compound	space group	system	functional	result	lab value
Sr2ZrSi3O10	P-1	-	HSE06	calculated minimum direct band gap 6.16 eV	-
Sr2MnO3F	P4/nmm	-	r²SCAN+U	cell volume per atom 13.8 A^3/atom	-
KAgO	I4/mmm	-	r²SCAN+rVV10	K0 36 GPa	-
zinc-blende ZnS	-	-	PBE	cell volume per atom 20.1 A^3/atom	volume = 19.84 Å³/atom (diffraction)
Ta3SbO10	Pm	+1.5% uniaxial strain along [010]	PBE	cell length a 3.876 angstrom; length of lattice vector b 3.935 angstrom; c 13.15 angstrom; volumetric mass density 6.829 g/cc; mean nearest-neighbor separation 1.954 angstrom; smallest first-neighbour distance of antimony 1.948 angstrom	-
LiCo6B4	P-6m2	-	MACE-MPA-0 (machine-learned potential)	E_f -0.19 eV per atom	-
K2Cr2HAsO10	P31	-	r²SCAN+rVV10	E_f -1.78 eV per atom	-
SrCd2P2	P-3m1	-	PBEsol	volumetric mass density 5.354 g/cc; mean nearest-neighbor separation 2.714 angstrom; cell length a 4.317 angstrom; c 7.194 angstrom; mean Sr-site bond distance (CN = 6) 3.083 angstrom	a = 4.338 Å (powder, Guinier X-ray diffraction)